Computed values

At the DFT-r2SCAN level, RhPd4Zn5 [P4/mmm, no. 123] shows an intrinsic resistivity at 300 K of 6.4 μΩ·cm.
As measured, IrO2 (P42/mnm) has a resistivity of 30 μΩ cm (295 K). According to DFT-PBEsol, rutile IrO2 has an intrinsic resistivity at 300 K of 7.9 μΩ·cm.
At the DFT-r2SCAN level, Zr5Rh3 [P63/mcm, no. 193] shows an intrinsic resistivity at 300 K of 180.0 μΩ·cm.
According to DFT-PBEsol, HfZrMoIr [F-43m, no. 216] has an intrinsic resistivity at 300 K of 18.8 μΩ·cm.
According to DFT-r2SCAN, Ti2TaCN2 [Imm2] has an intrinsic resistivity at 300 K of 19.1 μΩ·cm.
At the DFT-r2SCAN level, Nb2Si [I4/mcm, no. 140] (keeping the Mo2Si lattice) shows an intrinsic resistivity at 300 K of 31.7 μΩ·cm.
Experimentally, CuAl (C2/m) has a resistivity of 8.7 μΩ cm (295 K). According to DFT-PBEsol, eta2-CuAl [C2/m] has an intrinsic resistivity at 300 K of 4.7 μΩ·cm.
According to DFT-r2SCAN, LaPdCuGe2 [I-4m2, no. 119] has an intrinsic resistivity at 300 K of 16.0 μΩ·cm.
According to DFT-PBEsol, Ta3V2CN4 [P3m1] has an intrinsic resistivity at 300 K of 26.6 μΩ·cm.
According to DFT-PBEsol, Sc5Rh4Si10 [P4/mbm, no. 127] has an intrinsic resistivity at 300 K of 96.0 μΩ·cm.
At the DFT-PBEsol level, Y3Ag2Al [P-3m1, no. 164] shows an intrinsic resistivity at 300 K of 54.1 μΩ·cm.
According to DFT-PBEsol, TaSe [R-3m, no. 166] has an intrinsic resistivity at 300 K of 91.4 μΩ·cm.